Computed values

derived from a Pourbaix diagram (r²SCAN, with tabulated energies of ions and oxides) run on pyrite-type CoTe₂ finished: maximum aqueous decomposition free energy per cobalt atom between −0.2 and 0.2 V at pH 0 = 0.95 eV